Calculated properties

scandium iridium indium boride (Sc2Ir5InB2) (P4/mbm, No. 127) / r²SCAN / computed E_g 0.00 eV
bixbyite-type Sm2O3, spin-unpolarized / HSE06 (remark: 4f levels left out) / computed E_g 5.28 eV [expt.: Sm2O3 (cubic, Ia-3): band gap 5.0 eV]
platinum iodide (PtI2) (Im-3m, No. 229) / HSE06 / computed E_g 0.79 eV
silver magnesium chloride (AgMg3Cl8) (C2/m, No. 12) / HSE06 / computed E_g 1.37 eV
sodium bismuth indium oxide (Na4BiInO6) (C2, No. 5) / r²SCAN / computed E_g 2.08 eV
barium scandium oxide (Ba3Sc2O6) (I4/mmm, No. 139) / an optimally tuned hybrid with spin-orbit coupling / computed E_g 4.13 eV
Ce2SF4 (R-3m, No. 166) / HSE06 / computed E_g 4.11 eV
magnesium antimonide (Mg5Sb) (Cmmm, No. 65), (1 0 0) surface plane, 11.1 Å thick film / LDA / computed E_g 0.00 eV
ZnSiAs2 (Pna21, No. 33) / G0W0 with spin-orbit coupling / computed E_g 1.81 eV [expt.: ZnSiAs2 (I-42d): band gap 1.7 eV]
RaPo (Fm-3m, No. 225) / HSE06 / computed E_g 2.14 eV
platinum silicide (Pt4Si) (I4/m, No. 87) / r²SCAN / computed E_g 0.00 eV
Cu2Sn intermetallic (P63/mmc, No. 194) / PBEsol / computed E_g 0.00 eV
CdBe7S5Se3 (P3m1, No. 156) / r2SCAN0 / computed E_g 3.78 eV
magnesium indium vanadium chloride (MgInVCl6) (P312, No. 149) / r²SCAN (remark: doubtful: the run may have ended in a false, metastable or unconverged electronic or spin state) / computed E_g 0.00 eV
VNICl3 (P-1, No. 2) / LDA / computed E_g 0.97 eV
Bi4Ge0.7Sn0.3Te7 (P-3m1), random alloy / HSE06 / computed E_g 0.90 eV
CuAlP2S6 (R3, No. 146) / HSE06 / computed E_g 3.25 eV
Ba3MnRu2O9 (P-3m1) / HSE06 / computed E_g 1.94 eV
TlSe-type TlInTe2 / HSE06 / computed E_g 0.94 eV [expt.: band gap 0.86 eV (indirect)]
B3 BeSe / r2SCAN+D3 / computed E_g 3.09 eV [expt.: band gap 4.2 eV]
potassium silver plutonium oxide (K2AgPu3O12) (C2/m, No. 12) / HSE06 / computed E_g 2.03 eV
magnesium mercury zinc telluride (MgHg2Zn3Te6) (P3m1, No. 156), -1.2% [0001] uniaxial strain / HSE06 / computed E_g 1.19 eV
zinc-blende BP, +1.5% shear deformation between [110] and [001] / GFN1-xTB (tight binding) / computed E_g 2.03 eV [expt.: unstrained BP (F-43m): band gap 2.0 eV (300 K)]
La2Pt3CuP4 (P-4m2) / r²SCAN / computed E_g 0.00 eV
Pd5RhTe4 (C2) / PBEsol / computed E_g 0.00 eV
manganese plutonium sulfide (Mn4PuS8) (R-3m, No. 166) / HSE06 / computed E_g 0.00 eV
potassium magnesium lead phosphide (K2Mg3PbP4) (C222, No. 21) / PBEsol / computed E_g 0.29 eV
TlPdIO6 (P312) / HSE06 / computed E_g 2.24 eV
Ga2AlPAs2 (P3m1, No. 156) / PBEsol / computed E_g 1.02 eV
bismuth rhodium chloride (BiRhCl6) (C2, No. 5) / HSE06+D3(BJ) / computed E_g 2.70 eV
TiZr3 (P4/mmm), on the lattice of TiTa3 / N12-SX / computed E_g 0.00 eV [expt.: unstrained Ti0.25Zr0.75 (alloy, α (hcp), P63/mmc): band gap 0 eV (a metal, no gap)]
CaScIn6 intermetallic (P4/mmm, No. 123) / vdW-DF-C09 / computed E_g 0.00 eV